ordered Zr₀.₅Ti₀.₅F₃ in Fm-3m was studied in r2SCAN+U, where its site magnetic moment (max.) equals 1.38 Bohr magnetons, its magnetic polarization J equals 0.00 T and its E(lowest non-FM order) − E(FM) equals -3 meV per magnetic atom. Within r²SCAN, Ge₄Nb₅Tc in P4/m (remark: the magnetic order is undecided) is found to have a site magnetic moment (max.) of 0.39 Bohr magnetons, a magnetic polarization J of 0.00 T, an abs((N_↑ − N_↓)/(N_↑ + N_↓)) at E_F of 0.00 % and an E(lowest non-FM order) − E(FM) of -1 meV per magnetic atom. CoLi₂NiO₄ in C2/c was studied in r2SCAN+U, where its site magnetic moment (max.) equals 0.98 Bohr magnetons, its magnetic polarization J equals 0.00 T and its E(lowest non-FM order) − E(FM) equals -5 meV per magnetic atom. Within r2SCAN+rVV10, CoNiS₂ in P3m1 is found to have a site magnetic moment (max.) of 1.41 Bohr magnetons, a magnetic polarization J of 0.00 T, an abs((N_↑ − N_↓)/(N_↑ + N_↓)) at E_F of 0.00 % and an E(lowest non-FM order) − E(FM) of -66.9 meV per magnetic atom. Within HSEsol, O₄VW in P-1 is found to have a site magnetic moment (max.) of 1.46 Bohr magnetons, a magnetic polarization J of 0.00 T and an E(lowest non-FM order) − E(FM) of -4 meV per magnetic atom. MoO₄Sn in I4₁md was studied in HSEsol, where its site magnetic moment (max.) equals 1.09 Bohr magnetons, its magnetic polarization J equals 0.34 T and its E(lowest non-FM order) − E(FM) equals 5 meV per magnetic atom. Within r²SCAN, AsGe₂Mg₄Ni₆O₁₆ in C2/m (remark: the magnetic order is undecided) is found to have a site magnetic moment (max.) of 1.54 Bohr magnetons, a magnetic polarization J of 0.00 T, an abs((N_↑ − N_↓)/(N_↑ + N_↓)) at E_F of 0.00 % and an E(lowest non-FM order) − E(FM) of -43 meV per magnetic atom. Within r2SCAN+U+rVV10, iron(III) arsenate in P-1 is found to have a site magnetic moment (max.) of 3.89 Bohr magnetons, a magnetic polarization J of 0.00 T and an E(lowest non-FM order) − E(FM) of -25 meV per magnetic atom. As measured, FeAsO4 (P21/c) has an ordered moment of 4.01 μB (for Fe, 4.2 K, time-of-flight neutron powder diffraction).